Benchmark for hcp Hf

### Heat capacity at 300 K
| source | value | notes |
|---|---|---|
| DFT (PBE) | 25.24 J/(K mol Hf) | calculated |
| PET-OMAD-S (machine-learned potential) | 24.69 J/(K mol Hf) | calculated |
| r2SCAN meta-GGA | 25 J/(K mol Hf) | calculated |
| DFT (PBEsol) | 25.18 J/(K mol Hf) | calculated |
| experiment | 25.52 J/(mol K) | heat capacity, 298.15 K |
| experiment | 6.15 cal/(mol K) | heat capacity, hcp, 298.15 K |

### C13
| source | value | notes |
|---|---|---|
| MS2 | 73.5 GPa | calculated |
| r²SCAN+rVV10 | 66.7 GPa | calculated |
| DFT (PBE) | 68.43 GPa | calculated |
| revPBE+D3 | 67.9 GPa | calculated |
| optB88-vdW | 74.9 GPa | calculated |
| DFT (PBEsol) | 74.27 GPa | calculated |
| DFT-LDA | 81.7 GPa | calculated |
| PBE0 | 59 GPa | calculated |
| r2SCAN meta-GGA | 65.5 GPa | calculated |
| MACE-MPA-0 (machine-learned potential) | 89.83 GPa | calculated |
| rVV10 | 70.9 GPa | calculated |
| HSE06 hybrid DFT | 60.4 GPa | calculated |
| BEEF-vdW | 69.7 GPa | calculated |
| PET-OMat-S (machine-learned potential) | 65.88 GPa | calculated |
| experiment | 66.1 GPa | single crystal, 300 K |

### C12
| source | value | notes |
|---|---|---|
| r²SCANh | 68.9 GPa | calculated |
| DFT-LDA | 78.8 GPa | calculated |
| rev-vdW-DF2 | 74.2 GPa | calculated |
| r2SCAN meta-GGA | 72.5 GPa | calculated |
| BLYP | 66.7 GPa | calculated |
| DFT (PBEsol) | 76.39 GPa | calculated |
| DFT (PBE) | 72.13 GPa | calculated |
| MS2 | 72.8 GPa | calculated |
| SCAN | 74.1 GPa | calculated |
| LAK | 78.6 GPa | calculated |
| r²SCAN+D4 | 72.9 GPa | calculated |
| PBE0 | 65.3 GPa | calculated |
| r²SCAN0 | 67.8 GPa | calculated |
| HSE06 hybrid DFT | 67.7 GPa | calculated |
| experiment | 77.2 GPa | hcp, single crystal, 298 K, contains 4.1 mass% Zr |
| experiment | 74.5 GPa | single crystal |
| experiment | 74.7 GPa | hcp, single crystal, 73 K, contains 4.1 mass% Zr |
| experiment | 77 GPa | - |